Computed values

Compound	Symmetry	Case	Functional	Remark	Result	measured
intermetallic La2Y	P-3m1	-	r2SCAN meta-GGA	-	calculated band gap Eg 0.00 eV	-
rock-salt EuTe	Fm-3m	-	PET-OMat, Reuss's bound at 300 K, on a structure that the potential relaxed and DFT didn't	-	bulk modulus K 32 GPa	bulk modulus 40 GPa
Sr8Bi8O19	P21/m	(100) surface, slab: large	the study of adsorption in HSE06+D4 (starting from r2SCAN's structures)	-	energy change on hydrogen adsorption using the HSE06 hybrid functional with Grimme's D4 dispersion 0.21 eV	-
aluminium oxyhydroxide (AlO(OH))	Cmc2_1	-	r2SCAN+rVV10	-	heat of formation -2.54 eV per atom	formation enthalpy -995.3 kJ/mol, or -2.579 eV/atom (powder, high-temperature oxide-melt calorimetry)
F interstitial at the NiSi(100)/Si(111) interface	-	1.3·10¹⁴ at./cm²	HSE06 hybrid DFT	another sort of site lies lower; an idealized interface; the same calculation in r2SCAN failed its lab check	ΦBn 0.53 eV; valence-band Schottky barrier 0.62 eV	-
Ba2HfTiO6	P4mm	interstitial H	r2SCAN with HSE06 band edges	further charges may be stable	no. of unpaired e⁻ (charge +1) 0.00; no. of unpaired e⁻ (charge 0) 1	-
Pu2HCl3	C2/m	-	r2SCAN meta-GGA	-	average volume per atom 24.4 Å^3/atom	-
GdVO4	P4/nbm	-2% uniaxial strain along [110]	r2SCAN meta-GGA	-	maximum local spin moment 6.939 μ_B; E_strained − E_unstrained 2.243 meV atom⁻¹; tension-positive uniaxial stress -2.983 GPa	-
Tl2AgCuF8 (thallium silver copper fluoride)	P-1	-	r2SCAN meta-GGA	-	heat of formation -1.77 eV per atom	-
Zr2TiSe3Te3	P3m1	-	DFT-LDA	without LO-TO splitting	highest phonon wavenumber at q = 0 (without LO–TO splitting) 272 cm^-1	-
GeTe3	Pmm2	-	r2SCAN+rVV10	-	Ge 4s partial density of states at the Fermi level per eV per Ge atom 0.029; Ge 4p partial density of states at the Fermi level per eV per Ge atom 0.15; Te 5s partial density of states at the Fermi level per eV per Te atom 0.026; Te 5p partial density of states at the Fermi level per eV per Te atom 0.37	-
TaMoAs2 (tantalum molybdenum arsenide)	Imm2	(100) plane strained biaxially by +1%	r2SCAN meta-GGA	-	average volume per atom 17.0 Å^3/atom	-
C26H18Cl2N2Pd	P-1	-	r2SCAN+rVV10	-	calculated min. direct gap 1.91 eV	-
silicon carbide (SiC)	P3m1	-	r2SCAN shifted to the HSE06 gap	-	n(E ⊥ c) at 589 nm 2.55; refractive index nc at 589 nm 2.59	SiC (6H, P63mc): refractive index 2.55 (in the basal plane, 300 K, infrared); SiC (hexagonal moissanite, P63mc): refractive index 2.691 (single crystal, at 589 nm, along c)
Na4GeSe4·14H2O	C2	-	r2SCAN+rVV10	-	CBM effective mass 0.66 mₑ	-
C18H19BrO2	P2_1	-	r2SCAN+rVV10	-	occupation n_2p per C atom 2.8; occupied C 2p band centre relative to the VBM -5.20 eV; occupation n_1s per H atom 0.7; occupied H 1s band centre relative to the VBM -5.57 eV; occupation n_2p per O atom 4.3; occupied O 2p band centre relative to the VBM -4.66 eV	-
Th2PON	P3m1	600 K	r2SCAN meta-GGA	-	median mean free path of heat carriers 38 nm; median group velocity of heat-carrying phonons 2.6 km s⁻¹; thermal-conductivity-weighted median phonon lifetime 15 ps	-
PdHfO4 (palladium hafnium oxide)	P2_1	-	r2SCAN meta-GGA	-	average volume per atom 11.1 Å^3/atom	-
Ag3TiF7 (silver titanium fluoride)	R3m	electrons	HSE06 + SOC	-	highest power factor normalised by the relaxation time at 300 K 3.4 ×10¹⁰ W/(m K² s); highest power factor normalised by the relaxation time at 600 K 9.2 ×10¹⁰ W/(m K² s); highest power factor normalised by the relaxation time at 900 K 16 ×10¹⁰ W/(m K² s)	-
C6H18O6OsP3S6	C2/c	-	r2SCAN+rVV10	-	mean Bader effective charge QB of Os 0.88 e; mean Bader effective charge QB of H 0.06 e; mean Bader effective charge QB of C 0.41 e; mean Bader effective charge QB of P 2.66 e; mean Bader effective charge QB of O -1.36 e; mean Bader effective charge QB of S -0.71 e	-
Sb3Te2Se2	C2/m	-	r2SCAN+rVV10	-	nearest-neighbour bond length d(Sb–Se) 2.84 Å; nearest-neighbour bond length d(Sb–Te) 2.96 Å	-
YTi2TaO8 (yttrium titanium tantalum oxide)	I-4m2	-	r2SCAN meta-GGA	-	frequency of the lowest Γ-point optical mode (negative values denote imaginary frequencies) 105.2 cm^-1; orientation-averaged phonon thermal conductivity at 300 K 3.210 W m-1 K-1; in-plane (⊥ c) lattice thermal conductivity at 300 K 3.082 W m-1 K-1; c-axis phonon thermal conductivity κph at T = 300 K 3.467 W m-1 K-1; orientation-averaged phonon thermal conductivity at 300 K for isotopically pure material 3.212 W m-1 K-1	-
LiNbO3-type nickel(II) titanate	-	-	r2SCAN+U	-	slope of ω(P) for the highest-energy phonon 3.3 cm-1/GPa; mode Grüneisen parameter γ(ω_max) 0.84; min. Grüneisen γ (modes ≥ 50 cm-1) 0.63; bulk modulus B 198 GPa	-
Bi4Te1.5Se1.5	R-3m	random alloy	r2SCAN+rVV10	HSE06's gap comes out narrower than the semilocal one, so one of them is wrong	average volume per atom 32.9 Å^3/atom	-